DFT results

Formula & Symmetry & Case & Theory & Remark & Calculated bandgap energy [eV] & experiment \\
\hline
K4AuI2Cl & P-1 & - & DD-PBE0 & - & 4.63 & - \\
Y3RhGe3 & C2/m & - & DFT (r2SCAN) & - & 0.00 & - \\
CaZn2P & Cm & in the CaAu2P lattice & DFT (r2SCAN) & - & 0.00 & - \\
NiPtAl2 & P4/mmm & on the lattice of RhPtAl2 & vdW-DF2 & - & 0.00 & - \\
Ti2CoPt2Si4 & P-3m1 & - & hybrid DFT (HSE06) & - & 0.00 & - \\
LaCu4Sn2 & I4/mcm & - & PBEsol+D3 & - & 0.00 & - \\
Mn4AuS8 & F-43m & - & hybrid DFT (HSE06) & - & 0.00 & - \\
LiPN2 & I-42d & - & HSE06+D3 & - & 5.10 & - \\
LaAlO3 & Imma & - & HSE12 & - & 5.66 & LaAlO3 (perovskite): band gap 5.6 eV (d-state bandgap) \\
Rb8Rh3O8 & C2/m & - & r2SCAN+rVV10 & - & 0.00 & - \\
BaAuSn & P6_3/mmc & - & OFR2 & - & 0.00 & - \\
LaPd2 & Fd-3m & - & PBEsol+DMFT & - & 0.00 & - \\
ordered Hf0.5Zr0.5PtPd2 & P4/mmm & (110) in-plane biaxial strain of +1.6% & hybrid DFT (HSE06) & - & 0.00 & - \\
LiSrAs & P6_3/mmc & - & hybrid DFT (HSE06) & - & 1.92 & - \\
Ta3Zn2N & P4_132 & - & WC & - & 0.00 & - \\
CaSn4Se5 & I4/m & - & r2SCAN+rVV10 & - & 0.42 & - \\
PtZnP6 & Pn-3 & - & hybrid DFT (HSE06) & - & 0.00 & - \\
cubic antiperovskite Sr3SiO & - & - & hybrid DFT (HSE06) & - & 0.29 & Sr3SiO (Pnma): optical gap 0.84 eV (from a Tauc plot for a direct gap, at room temperature, by diffuse reflectance, on a pressed powder) \\
TiTaCu & P4/nmm & - & HISS & - & 0.00 & - \\
InGa4Al2N7 & R3m & - & DFT (LDA) & - & 1.16 & - \\
WTi2VC4 & C2/m & (010)-oriented surface, film thickness 7.5 Å & hybrid DFT (HSE06) & - & 0.00 & - \\
ordered LaRh2As0.5P1.5 & P-4m2 & - & DFT (r2SCAN) & - & 0.00 & - \\
C7H9AuN4S2 & P-1 & - & hybrid DFT (HSE06) & - & 3.52 & - \\
Ca2RhAgN & P4/mmm & - & SOGGA11 & - & 0.00 & - \\
AgRh0.5In0.5O2 & R-3m & random substitutional alloy & hybrid DFT (HSE06) & - & 2.04 & - \\
PrNd4N5 & I4 & - & hybrid DFT (HSE06) & 4f levels left out & 0.64 & - \\
ordered Y2BiSb0.5As0.5 & P2/m & - & hybrid DFT (HSE06) & - & 0.00 & - \\
Zn3Te4 & C2/c & - & hybrid DFT (HSE06) & - & 1.81 & - \\
Rb2ZnNiF6 & Fm-3m & - & r2SCAN+U & - & 4.57 & - \\
Ge2SiF8 & C2/m & - & hybrid DFT (HSE06) & - & 6.13 & - \\
orthorhombic perovskite SrPbO3 & - & - & vdW-DF-cx & - & 0.87 & band gap 1.76 eV (optical) \\
LaFePoO6 & P-31c & - & r2SCAN+U & - & 1.72 & - \\